Simulation summary

Within rev-vdW-DF2, TiPt₄S₃Se₇ in P3m1 is found to have a volume of 20.3 Å³ per atom.
Sc₆Ge₂SiTe₃ in C2/m was studied in DFT-r2SCAN, where its mean Bader basin volume (Sc) equals 12.0 Å³, its mean Bader basin volume (Ge) equals 32.2 Å³, its mean Bader basin volume (Si) equals 32.1 Å³ and its mean Bader basin volume (Te) equals 37.2 Å³.
Al₄GaN₄As in Imm2 was studied in DFT-r2SCAN, where its density of states within about 0.2 eV of the Fermi level equals 0.099 states/eV per atom.
Within HSE06+SOC, ZnS0.125Se0.875/GaAs on Ge(110) (remark: this method failed a lab check: barrier for electrons) is found to have an electron barrier from the first layer into the second of -0.047 eV.
Within DD-RSH-CAM, cobalt substituting for carbon in 4H-SiC in P6₃mc (2a (0, 0, 0.19)) (remark: further charges may be stable) is found to have a relaxation energy (hole capture at charge +1) of 0.60 eV, a mean phonon energy (hole capture at charge +1) of 71 meV and a lower bound on the Huang Rhys factor (hole capture at charge +1) of 8.4.
In experiments on ScAs (Fm-3m), the volume is 20.39 Å³/atom (diffraction). Within DFT-r2SCAN, rocksalt ScAs (spin polarization neglected) is found to have a volume of 20.5 Å³ per atom.
Within HSE06+SOC, p-type carriers in As₂Te₅ in C2/m is found to have a highest power factor over relaxation time (with a coefficient of at least 100 microvolt per K, 900 K) of 21 ×10¹⁰ W/(m K² s).
Within DFT-HSE06, Hf10PdPt in C2/m (on the lattice of Ti10PdPt) is found to have a computed band gap of 0.00 eV.
Within r2SCAN+SOC, p-type carriers in PdTeI₂ in P1̄ (remark: The undoped crystal's own electrons and holes change the coefficient by 10 μV/K or more up to 10¹⁸ per cm³ at 300 K, up to 10²⁰ at 600 K and up to 10²⁰ at 900 K, and the second set's often at heavier doping and lower temperature too. Those values, of which some even have their sign reversed, hang on the gap, and on giving electrons and holes the same relaxation time. r2SCAN usually makes a gap too narrow. HSE06 gives these bands a gap of 0.49 eV) is found to have a highest power factor over relaxation time (300 K) of 9.7 ×10¹⁰ W/(m K² s), a highest power factor over relaxation time (600 K) of 25 ×10¹⁰ W/(m K² s) and a highest power factor over relaxation time (900 K) of 37 ×10¹⁰ W/(m K² s).
Within r2SCAN+U, RbLiFe₂O₄ in R3 is found to have a density of 3.58 g/cm³ and an energy above competing phases of 37 meV/atom.
Within DFT-r2SCAN, Cu₆TiGeS₈ in F4̄3m is found to have a wavelength (dip in reflectance) of 600 nm and a reflectance (dip in reflectance) of 26 %.
BaIn in Cmcm was studied in DFT-r2SCAN (remark: metallic, and in good metals electrons carry most of the heat), where its electronic thermal conductivity by Wiedemann Franz at 300 K equals 11 W/(m K), its bulk over shear modulus equals 1.47, its longitudinal sound speed equals 2.82 km/s, its transverse sound speed equals 1.69 km/s, its mean sound speed equals 1.86 km/s, its Debye temperature equals 167 K and its minimum lattice thermal conductivity equals 0.31 W/(m K).